When trigonal CsF₆RbZr [P3̄m1, no. 164] (ordering with P3̄m1 symmetry, 100% of pairs unlike) is calculated with PBE, the volume is 20 Å³/atom.

When CaSn2Ge2 [P-3m1] is calculated with MACE-MPA-0 (machine-learned potential), the volume is 27 Å³/atom.

We ran r²SCAN on trigonal RhTaTe₂ [P3m1, no. 156] and found that its volume is 27 Å³/atom.

When Ti3Mn2 [I4/mmm] is calculated with r²SCAN, the volume is 14 Å³/atom.

We ran PBEsol on rutile GeO₂ [P4₂/mnm, no. 136] and found that its volume is 9 Å³/atom. In experiments on GeO2 (P42/mnm), the volume is 9.26 Å³/atom (diffraction).

We ran r²SCAN on tetragonal As₂CeNi₂ [P4/nmm, no. 129] and found that its volume is 17 Å³/atom.

We ran r²SCAN on cubic LuPb₃ [Pm3̄m, no. 221] and found that its volume is 28 Å³/atom.

We ran PET-MAD-S 1.6 (machine-learned potential) on rhombohedral ordered Ga₀.₅Al₀.₅N [R3m, no. 160] (at 1.5 GPa) and found that its volume is 11 Å³/atom.

We ran PET-OMAD-S (machine-learned potential) on cubic AgRh₃Sc₄ [Im3̄m, no. 229] and found that its volume is 17 Å³/atom.

We ran r²SCAN on trigonal Ba₂FN [P3̄m1, no. 164] and found that its volume is 22 Å³/atom.

We ran r2SCAN+rVV10 on tetragonal Mg₂Te [I4̄m2, no. 119] and found that its volume is 40 Å³/atom.

When orthorhombic CdIr₂Y₂ [Immm, no. 71] is calculated with r²SCAN, the volume is 21 Å³/atom.

We ran WC on zinc blende BP (biaxial ε_∥ = +1.5%, (001) plane) and found that its volume is 12 Å³/atom. When unstrained BP (F-43m) is measured, the volume is 11.68 Å³/atom (diffraction).

We ran r²SCAN on monoclinic As₄BaCu₄Ra [C2/m, no. 12] and found that its volume is 21 Å³/atom.

We ran r2SCAN+U on trigonal BaFe₄MnO₈ [P3̄1m, no. 162] and found that its volume is 13 Å³/atom.

We ran LDA on hexagonal CaIn₂ [P6₃/mmc, no. 194] and found that its volume is 25 Å³/atom.

When β-FeMoO₄ is calculated with r2SCAN+U, the volume is 14 Å³/atom.

We ran PW91 on tetragonal CN₃Ti₄ [P4/mmm, no. 123] and found that its volume is 10 Å³/atom.

We ran r²SCAN on trigonal AgGaP₂Se₆ [P3̄1c, no. 163] and found that its volume is 25 Å³/atom. In experiments on it, the volume is 23.44 Å³/atom (diffraction).

We ran r²SCAN on SrAuP [P63/mmc] and found that its volume is 23 Å³/atom.

We ran r²SCAN on orthorhombic B₂HfNi [Pnma, no. 62] and found that its volume is 10 Å³/atom.

When monoclinic H₂KO₂P [C2/c, no. 15] is calculated with r²SCAN, the volume is 14 Å³/atom. Measurements on it find a volume of 14.32 Å³/atom (296 K, diffraction).

We ran PBEsol+D3(BJ) on brucite H₂MgO₂ (at 3 GPa) and found that its volume is 7 Å³/atom. Experiment gives H2MgO2 (P-3m1) at ambient pressure a volume of 8.15 Å³/atom (diffraction).

When AuGa2 [Fm-3m] (-1.2% uniaxial strain along [001]) is calculated with WC, the volume is 19 Å³/atom. Measurements on unstrained AuGa2 (Fm-3m) find a volume of 18.57 Å³/atom (diffraction).